Calculated properties

1. L12 CrPt3 (space group Pm-3m): BLYP m_spin(Cr) 2.85 Bohr magnetons, m_spin(Pt) 0.06 Bohr magnetons; vs experiment: ordered moment 2.88 μB (for Cr, polarized neutron diffraction), ordered moment 0.27 μB (Cu3Au type, for Pt, ordered state)
2. Cr₂GaC (space group No. 194): r2SCAN+D3 m_spin(Cr) 1.81 Bohr magnetons
3. spinel CdCr₂Se₄ (space group No. 227): HSEsol m_spin(Cr) 3.00 Bohr magnetons